First-principles data

r²SCAN gives ThAl3 [P63/mmc, No. 194] an average volume per atom of 21 A^3/atom.

r²SCAN+rVV10 gives Rb2Cu2NpTe4 [C2/m] an average volume per atom of 31 A^3/atom.

r²SCAN predicts that Sr2AcTaN4 [Pmn21, No. 31] has an average volume per atom of 20 A^3/atom.

r²SCAN predicts that La6ZnGa [I4/mmm] has an average volume per atom of 33 A^3/atom.

rVV10 gives Ge3H12AlN [R3m, No. 160] an average volume per atom of 12 A^3/atom.

r²SCAN+rVV10 predicts that Cs2NdTmSe4 [P2/m, No. 10] has an average volume per atom of 33 A^3/atom.

r²SCAN predicts that LaMgAgSi2 [I-4m2, No. 119] has an average volume per atom of 20 A^3/atom.

HSE gives Zr3PdAl3Si2 [P-62m] an average volume per atom of 17 A^3/atom.

HISS predicts that Zr3Ti3CN2 [P-31m, No. 162] (2/2 SL) has an average volume per atom of 14 A^3/atom.

r²SCAN gives K3BiF6 [P21/c] an average volume per atom of 19 A^3/atom.

In the lab, C4N5S3 (P-1) shows a volume of 14.26 Å³/atom (293 K, diffraction). LDA gives C4N5S3 [P-1, No. 2] an average volume per atom of 12 A^3/atom.

r²SCAN gives SrN2 [I4/mmm, No. 139] an average volume per atom of 15 A^3/atom.

r²SCAN gives Ni9S8 [C222, No. 21] an average volume per atom of 14 A^3/atom.

When ZnS (F-43m) is measured, the volume is 19.78 Å³/atom (diffraction). Stillinger-Weber (force field) predicts that zincblende ZnS has an average volume per atom of 20 A^3/atom.

r²SCAN+rVV10 predicts that C8H8HoNO9 [P-1, No. 2] has an average volume per atom of 10 A^3/atom.

r²SCAN gives Li3AlGeO5 [Pna21] an average volume per atom of 10 A^3/atom.

As measured, PdF2 (P42/mnm) has a volume of 13.64 Å³/atom (diffraction). GGA-PBEsol gives PdF2 [Fm-3m, No. 225] an average volume per atom of 12 A^3/atom.

GGA-PBEsol gives Ta2MoPd9 [P4/mmm] an average volume per atom of 15 A^3/atom.

r²SCAN predicts that TiFe4Au [F-43m] (remark: doubtful) has an average volume per atom of 13 A^3/atom.

r²SCAN+rVV10 gives KBiTiO4 [P21/c, No. 14] an average volume per atom of 14 A^3/atom.

HSE predicts that Cd5S2Se2Te [R3m] has an average volume per atom of 23 A^3/atom.

r²SCAN predicts that Y6GeSi2S3 [C2/m] has an average volume per atom of 23 A^3/atom.

r²SCAN gives FeNiRhGa [F-43m, No. 216] an average volume per atom of 13 A^3/atom.

r²SCAN gives BaSrAuO3 [C2/m, No. 12] an average volume per atom of 17 A^3/atom.

LAK predicts that CoAuSn4 [P4/mmm, No. 123] has an average volume per atom of 24 A^3/atom.

r²SCAN predicts that Ti2NbPd [Fm-3m, No. 225] has an average volume per atom of 16 A^3/atom.

HSE gives Hf2CuPdAl2 [C2/m, No. 12] an average volume per atom of 16 A^3/atom.

r²SCAN predicts that CaNi3Sn2 [P63/mmc, No. 194] has an average volume per atom of 18 A^3/atom.

HSE gives BeSiP2 [Pmn21, No. 31] an average volume per atom of 17 A^3/atom.

LDA gives Re4Os5B [P-6m2, No. 187] an average volume per atom of 13 A^3/atom.

r²SCAN gives Ag2CdSnSTe3 [Cc] an average volume per atom of 31 A^3/atom.

In the lab, CoSi2 (Fm-3m) shows a volume of 12.87 Å³/atom (diffraction). HSE predicts that fluorite-type CoSi2 [Fm-3m] has an average volume per atom of 12 A^3/atom.